Task: estimate the r2SCAN with spin–orbit coupling result for triclinic C12H11ClN4O [P-1].
Answer: Eg (r2SCAN+SOC) 2.83 eV

Q: What does r2SCAN with spin–orbit coupling give for monoclinic Rb5AuH4 [C2/m]?
A: The Eg (r2SCAN+SOC) is 2.63 eV.

Task: estimate the r2SCAN with spin–orbit coupling result for orthorhombic KTlCuCl3 [Cmcm].
Answer: Eg (r2SCAN+SOC) 1.89 eV

Q: What does r2SCAN with spin–orbit coupling give for orthorhombic MgScInTe3 [Cmcm]?
A: The Eg (r2SCAN+SOC) is 0.86 eV.

Task: estimate the r2SCAN with spin–orbit coupling result for La5AuSe8 [I-4].
Answer: Eg (r2SCAN+SOC) 1.01 eV

Task: estimate the r2SCAN with spin–orbit coupling result for hexagonal WSe2 [P-6m2].
Answer: Eg (r2SCAN+SOC) 1.18 eV
In the lab, WSe2 (P-6m2) shows an optical gap of 1.74 eV (film, 1 layer, 0 K, photoluminescence of the neutral exciton).

Q: What does r2SCAN with spin–orbit coupling give for orthorhombic K3B3O4(OH)4·2H2O [Cmc21]?
A: The Eg (r2SCAN+SOC) is 5.30 eV.

Task: estimate the r2SCAN with spin–orbit coupling result for rhombohedral K3Ag3As2 [R-3m].
Answer: Eg (r2SCAN+SOC) 1.25 eV

Q: What does r2SCAN with spin–orbit coupling give for triclinic ordered Sr2MgW0.2Mo0.8O6 [P-1]?
A: The Eg (r2SCAN+SOC) is 2.61 eV.

Q: What does r2SCAN with spin–orbit coupling give for Na2Li2ZnTeO6 [C2]?
A: The Eg (r2SCAN+SOC) is 3.25 eV.

Task: estimate the r2SCAN with spin–orbit coupling result for monoclinic C26H39Cl2N2O4Y [C2].
Answer: Eg (r2SCAN+SOC) 3.04 eV

Task: estimate the r2SCAN with spin–orbit coupling result for triclinic PON3F2 [P-1].
Answer: Eg (r2SCAN+SOC) 5.28 eV

Q: What does r2SCAN with spin–orbit coupling give for orthorhombic Fr2ZnGe [Cmcm]?
A: The Eg (r2SCAN+SOC) is 0.37 eV.

Task: estimate the r2SCAN with spin–orbit coupling result for trigonal InSnS3 [P-31m].
Answer: Eg (r2SCAN+SOC) 0.61 eV

Q: What does r2SCAN with spin–orbit coupling give for C23H22BrN3O3 [P1]?
A: The Eg (r2SCAN+SOC) is 3.31 eV.

Task: estimate the r2SCAN with spin–orbit coupling result for triclinic C7H12Cl3NO4S [P-1].
Answer: Eg (r2SCAN+SOC) 2.89 eV

Q: What does r2SCAN with spin–orbit coupling give for cubic BaSrMgWO6 [F-43m]?
A: The Eg (r2SCAN+SOC) is 3.29 eV.

Task: estimate the r2SCAN with spin–orbit coupling result for Ba6Bi3As [P21/c].
Answer: Eg (r2SCAN+SOC) 0.58 eV

Q: What does r2SCAN with spin–orbit coupling give for orthorhombic Tl2MgCl3F [Immm]?
A: The Eg (r2SCAN+SOC) is 2.50 eV.

Q: What does r2SCAN with spin–orbit coupling give for rhombohedral BaCa6O(AsO4)4 [R-3m]?
A: The Eg (r2SCAN+SOC) is 3.49 eV.

Q: What does r2SCAN with spin–orbit coupling give for orthorhombic KLuBeS3 [Cmcm]?
A: The Eg (r2SCAN+SOC) is 2.98 eV.

Q: What does r2SCAN with spin–orbit coupling give for cubic CaLu2O4 [Fd-3m]?
A: The Eg (r2SCAN+SOC) is 3.95 eV.

Task: estimate the r2SCAN with spin–orbit coupling result for C12H12O3 [P-1].
Answer: Eg (r2SCAN+SOC) 2.31 eV

Q: What does r2SCAN with spin–orbit coupling give for RbKZnH4 [Cmcm]?
A: The Eg (r2SCAN+SOC) is 3.68 eV.

Q: What does r2SCAN with spin–orbit coupling give for monoclinic C4H6Cl4Cu4N4 [P21/c]?
A: The Eg (r2SCAN+SOC) is 0.47 eV.

Task: estimate the r2SCAN with spin–orbit coupling result for monoclinic C11H16BNO4 [P21].
Answer: Eg (r2SCAN+SOC) 4.43 eV

Q: What does r2SCAN with spin–orbit coupling give for Ba3OTe2 [Pnma]?
A: The Eg (r2SCAN+SOC) is 1.92 eV.

Q: What does r2SCAN with spin–orbit coupling give for triclinic MgH10As4O16 [P-1]?
A: The Eg (r2SCAN+SOC) is 4.72 eV.

Task: estimate the r2SCAN with spin–orbit coupling result for BaLaAuO3 [Cmcm].
Answer: Eg (r2SCAN+SOC) 2.56 eV

Task: estimate the r2SCAN with spin–orbit coupling result for orthorhombic PbReO4Cl [Pmn21].
Answer: Eg (r2SCAN+SOC) 3.48 eV

Q: What does r2SCAN with spin–orbit coupling give for monoclinic Cd2Br3F [C2/m]?
A: The Eg (r2SCAN+SOC) is 3.39 eV.

Task: estimate the r2SCAN with spin–orbit coupling result for CsRbNa2S2 [P4mm].
Answer: Eg (r2SCAN+SOC) 3.02 eV